DFT results

formula	space group	theory	result	measured
Si2ON2	Cmc21	DFT (r2SCAN)	average linear thermal expansion coefficient at 100 K -0.2 ×10⁻⁶ K⁻¹; average linear thermal expansion coefficient at 200 K 0.3 ×10⁻⁶ K⁻¹; average linear thermal expansion coefficient at room temperature 1.1 ×10⁻⁶ K⁻¹; average linear thermal expansion coefficient at 400 K 1.8 ×10⁻⁶ K⁻¹; average linear thermal expansion coefficient at 500 K 2.3 ×10⁻⁶ K⁻¹; average linear thermal expansion coefficient at 700 K 2.9 ×10⁻⁶ K⁻¹	linear thermal expansion coefficient = 4.3 10⁻⁶/K (ceramic, 298 to 1273 K)
zinc scandium oxide (ZnSc₂O₄)	Fd3̄m	DFT (r2SCAN)	average linear thermal expansion coefficient at 1000 K 9.1 ×10⁻⁶ K⁻¹; average linear thermal expansion coefficient at 1300 K 9.2 ×10⁻⁶ K⁻¹	-
scandium gallium nitride (ScGa₇N₈)	Cm	DFT (r2SCAN)	average linear thermal expansion coefficient at 200 K 2.4 ×10⁻⁶ K⁻¹; average linear thermal expansion coefficient at room temperature 3.9 ×10⁻⁶ K⁻¹; average linear thermal expansion coefficient at 400 K 4.7 ×10⁻⁶ K⁻¹; average linear thermal expansion coefficient at 500 K 5.2 ×10⁻⁶ K⁻¹; average linear thermal expansion coefficient at 700 K 5.7 ×10⁻⁶ K⁻¹; average linear thermal expansion coefficient at 1000 K 6.0 ×10⁻⁶ K⁻¹	-
clinopyroxene GeMgO₃	C2/c	DFT (r2SCAN)	average linear thermal expansion coefficient at 100 K 2.6 ×10⁻⁶ K⁻¹; average linear thermal expansion coefficient at 200 K 6.1 ×10⁻⁶ K⁻¹; average linear thermal expansion coefficient at room temperature 8.0 ×10⁻⁶ K⁻¹; average linear thermal expansion coefficient at 400 K 9.0 ×10⁻⁶ K⁻¹; average linear thermal expansion coefficient at 500 K 9.5 ×10⁻⁶ K⁻¹; average linear thermal expansion coefficient at 700 K 10.1 ×10⁻⁶ K⁻¹	GeMgO3 (R-3): linear thermal expansion coefficient = 7.77 10⁻⁶/K (333 K, X-ray powder diffraction)
huebnerite MnO₄W	-	r2SCAN+U	average linear thermal expansion coefficient at 1000 K 9.2 ×10⁻⁶ K⁻¹; average linear thermal expansion coefficient at 1300 K 9.3 ×10⁻⁶ K⁻¹	-
niobium nitride (Nb₅N₆)	P6₃/mcm	DFT (r2SCAN)	average linear thermal expansion coefficient at 1000 K 7.9 ×10⁻⁶ K⁻¹; average linear thermal expansion coefficient at 1300 K 8.0 ×10⁻⁶ K⁻¹	-
CrB-type SiY	Cmcm	DFT (r2SCAN)	average linear thermal expansion coefficient at 100 K 5.2 ×10⁻⁶ K⁻¹; average linear thermal expansion coefficient at 200 K 8.5 ×10⁻⁶ K⁻¹; average linear thermal expansion coefficient at room temperature 9.5 ×10⁻⁶ K⁻¹; average linear thermal expansion coefficient at 400 K 9.9 ×10⁻⁶ K⁻¹; average linear thermal expansion coefficient at 500 K 10.2 ×10⁻⁶ K⁻¹; average linear thermal expansion coefficient at 700 K 10.4 ×10⁻⁶ K⁻¹	-
Ba-Al compound Ba₄Al₅	P6₃/mmc	DFT (r2SCAN)	average linear thermal expansion coefficient at 100 K 12.9 ×10⁻⁶ K⁻¹; average linear thermal expansion coefficient at 200 K 16.2 ×10⁻⁶ K⁻¹; average linear thermal expansion coefficient at room temperature 17.0 ×10⁻⁶ K⁻¹; average linear thermal expansion coefficient at 400 K 17.4 ×10⁻⁶ K⁻¹; average linear thermal expansion coefficient at 500 K 17.5 ×10⁻⁶ K⁻¹; average linear thermal expansion coefficient at 700 K 17.6 ×10⁻⁶ K⁻¹	-